Simulation summary

At the DFT-r2SCAN level, Mg5Ag2 intermetallic (C2/c) shows a partial DOS of Ag 4d states at E_F per eV and Ag atom of 0.024.
According to DFT-r2SCAN, Mg2Ni12P7 (magnesium nickel phosphide) (P-3) has a partial DOS of Ni 3d states at E_F per eV and Ni atom of 0.75 and a partial DOS of P 3p states at E_F per eV and P atom of 0.52.
At the DFT-r2SCAN level, HoZrCo4 intermetallic (F-43m) (remark: 4f moments left out) shows a maximum on-site magnetic moment of 1.34 Bohr magnetons, a volume magnetization μ_0M of 0.48 T, an abs((N_↑ − N_↓)/(N_↑ + N_↓)) at E_F of 23 % and a lowest energy among non-FM spin configurations, referenced to FM of 36 meV per magnetic atom.
According to r2SCAN shifted to the HSE06 gap, Rb2ZnSn (Cmcm) has a theoretical excess of the optical onset over the energy gap of 0.19 eV, an optical absorption edge at 10 μm⁻¹ (direct transitions only) of 1.78 eV, a direct absorption coefficient at 589 nm of 40 per μm and a maximum theoretical PV efficiency for a 0.5-micrometer-thick absorber (direct absorption only) of 22.5 %.
According to r2SCAN+U, Li3Cr2O5 (P-1) has a mean atomic volume of 9 Å³ per atom.
According to r2SCAN with spin–orbit coupling, C12H8N6O2S2 (P-1) has a magnitude of the valence-band spin splitting of 0.00 meV, a spin-splitting coefficient α_VB of 0.00 eV Å, a conduction band spin-splitting energy of 0.00 meV and a spin-splitting coefficient α_CB of 0.00 eV Å.
According to r2SCAN+D3(BJ), Al2Sn4O11 (aluminum tin oxide) (P-1) has an effective mass of electrons of 0.31 m_e.
According to DFT-r2SCAN, Li2ZnSnSe4 (Pc) has a hydrostatic pressure coefficient of the energy gap of 40.6 meV/GPa, a theoretical ∂E_g/∂(ln V) of -1.41 eV, a theoretical direct-gap volume deformation potential a_V of -1.41 eV and a B of 34.8 GPa.
According to DFT-r2SCAN, Au3ScO6 (C2/m) (temperature: 300) has a lattice thermal conductivity along the c axis at 300 K (BTE, r2SCAN) of 5.80 W/(m K).
At the DFT-r2SCAN level, zinc blende beryllium polonide (F-43m) (at 300 K) shows a 50% quantile of the κ_L-weighted phonon frequency distribution of 58 1/cm and a 90% quantile of the κ_L-weighted phonon frequency distribution of 92 1/cm.
At the r2SCAN+U level, Bi2FeGaO6 (bismuth iron gallium oxide) (P1) shows a hydrostatic pressure coefficient of the energy gap of -19.4 meV/GPa, a theoretical ∂E_g/∂(ln V) of 1.45 eV, a theoretical direct-gap volume deformation potential a_V of 1.45 eV, a volume scaling exponent of the magnetic moment of 0.07 and a B of 74.8 GPa.
At the DFT-r2SCAN level, BiGaO2 (bismuth gallium oxide) (P6_3/mmc) shows a magnetic moment of 0.0 μB/atom.
According to r2SCAN+rVV10, Li3BiBr6 (lithium bismuth bromide) (C2) has a mass per unit volume of 4.50 g cm⁻³, a ΔE vs. competing phases of 5 meV atom⁻¹ and an E_coh of 2.99 eV atom⁻¹.
According to a hybrid's calculation of manganese's light (HSE06 ΔSCF on r2SCAN+U's structure, scaled to measurement), Ca2MgTeO6 (P2_1/c) has a luminescence energy of divalent manganese of 1.917 eV.
According to G0W0 from r2SCAN, ZnSnAsP (Cc) has an onset energy of fast electron-initiated impact ionization (G0W0) of 5.11 eV, a one-shot GW band gap adopted for the impact-ionization rate calculation of 1.20 eV, an onset energy of fast impact ionization for holes (G0W0) of 4.2 eV and a G0W0 electron lifetime at 15 eV above the CBM of 0.50 fs.
According to PET-MAD-S 1.6 (machine-learned potential), CaRh3SiGe (P-6m2) has an enthalpy of formation of -0.9 eV atom⁻¹.
At the r2SCAN+rVV10 level, P-3m1 ZrSe2(0001) on Cmcm DyCl3(021) shows an ideal work of separation of 0.14 J/m2, a minimum distance across the interface d_min of 3.56 Å and an interfacial dipole shift of 0.03 eV.
At the DFT-HSE06 level, Li5Fe5Si7O24 (P1) shows a theoretical band gap E_g of 4.2 eV.
At the r2SCAN shifted to the HSE06 gap level, lead hydroxide (Cm) shows a refractive index extrapolated to infinite wavelength of 2.05, a high-frequency dielectric constant of 4.18, a refractive index at 589 nm of 2.13, a Δn (long-wavelength limit) of 0.036, an optical anisotropy Δn (589 nm) of 0.042 and an Abbe number V_d of 17. Experiment gives Pb(OH)2 (orthorhombic, Pca21) a refractive index of 2.229 (at 589 nm).
According to HSE06 with spin–orbit coupling, BaAg2SnSe4 (I222) has a 600 K intrinsic carrier concentration of 2.8e+15 cm^-3 and a 900 K intrinsic carrier concentration of 1e+17 cm^-3.
At the DFT-r2SCAN level, Ca2Cu3Si (P63/mmc) shows a maximum ρλ over the transport axes of 20.1 ×10⁻¹⁶ Ω m².
According to DFT-r2SCAN, NbMo3Ga2C2 (P3m1) has a partial DOS of Nb 4d states at E_F per eV and Nb atom of 0.89, a partial DOS of Mo 4d states at E_F per eV and Mo atom of 0.93, a partial DOS of Ga 4s states at E_F per eV and Ga atom of 0.074, a partial DOS of Ga 4p states at E_F per eV and Ga atom of 0.19 and a partial DOS of C 2p states at E_F per eV and C atom of 0.12.
At the DFT-PBEsol level, LaNi2Sb2 (lanthanum nickel antimonide) (I4/mmm) shows a DOS within ~0.2 eV of E_F of 0.400 states/eV per atom.
According to r2SCAN+U, K3UBr6 (P21/c) has a volume magnetization μ_0M of 0.093 T.